Calculated properties

Task: estimate the r²SCAN result for Mg2NiRhGe2 (Ibam, orthorhombic).
Answer: shortest Ni–Ge bond length 2.42 Å, shortest Rh–Ge bond length 2.50 Å and shortest Mg–Ge bond length 2.76 Å

Task: estimate the r²SCAN result for the (101) face of Zn3TaN4 (Pmn21, orthorhombic).
Answer: specific surface energy 0.85 J/m^2

Q: What does PET-OMAD-S (machine-learned potential) give for a neutral Zr vacancy in LaZrAs (P4/nmm) (24-atom cell, from the pure elements)?
A: The formation energy is 1.31 eV.

Task: estimate the r²SCAN+rVV10 result for orthorhombic GeS2 (Fdd2).
Answer: mass per unit volume 2.99 g cm⁻³, energy relative to competing phases 6 meV/atom and atomization energy per atom 3.80 eV per atom
Experimentally, it has a density of 2.94 g/cm³ (orthorhombic, single crystal). Experimentally, GeS2 (phase not stated) has a cohesive energy of 3.63 eV per atom (heats of formation).

Q: What does r²SCAN shifted to the HSE06 gap give for K4ScNp3O12 (Im-3m)?
A: The long-wavelength refractive index is 2.10, the ε∞ is 4.41, the 589 nm refractive index is 2.21, the direct optical absorption onset E_onset at 1 μm⁻¹ is 2.70 eV, the calculated absorption threshold measured from the band-gap energy is 0.22 eV and the direct optical absorption onset E_onset at 10 μm⁻¹ is 2.89 eV.

Task: estimate the r²SCAN+rVV10 result for SnSbAs (Imm2).
Answer: elastic constant C44 13.1 GPa, elastic constant C55 10.0 GPa and elastic constant C66 64.5 GPa

Task: estimate the r²SCAN+rVV10 result for CaMnBi2 (P4/nmm, tetragonal).
Answer: V/N 27.6 Å^3/atom
Measurements on CaMnBi2 (P4/nmm) find a volume of 28.05 Å³/atom (diffraction).

Task: estimate the r²SCAN+rVV10 result for Ir2P(100) grown on SrS2(001).
Answer: minimum distance across the interface d_min 2.25 Å and dipole-induced potential shift at the interface 0.02 eV

Q: What does r²SCAN give for W3VMn8 (P3m1, trigonal) (biaxially strained by -1.2% in the (0001) plane)?
A: The V/N is 11.8 Å^3/atom.

Task: estimate the r²SCAN result for MgNbRuRh (F-43m).
Answer: real part of the dielectric function at 633 nm 9.8 and imaginary relative permittivity (2nk) at 633 nm 22

Q: What does r²SCAN give for PtGaO4 (I41md, tetragonal)?
A: The DOS(EF) (with SOC) is 0.20 per eV per atom.

Q: What does r²SCAN+D3(BJ)-ATM give for AlPOTeSe2 (P1, triclinic)?
A: The ΔEf is -0.84 eV per atom.

Task: estimate the PET-OMat-S (machine-learned potential) result for Al3In2N2Sb3 (Cm, monoclinic) (remark: without LO-TO splitting).
Answer: ω_max(Γ) 668 cm⁻¹

Task: estimate the r²SCAN result for Ti2Ni2Sn (P42/mnm).
Answer: lattice vibrational free energy at 50 K 34 meV/atom, lattice vibrational free energy at 100 K 31 meV/atom, lattice vibrational free energy at 200 K 16 meV/atom, lattice vibrational free energy at 298 K -11 meV/atom, lattice vibrational free energy at 600 K -134 meV/atom and lattice vibrational free energy at 1000 K -357 meV/atom

Q: What does r²SCAN+U give for ZnTiSn(PO4)3 (R3c, rhombohedral)?
A: The electron effective mass is 0.47 m₀.

Q: What does r²SCAN give for Co3Sn2Se2 (R-3m)?
A: The site-projected magnetic moment of Co is 0.46 Bohr magnetons.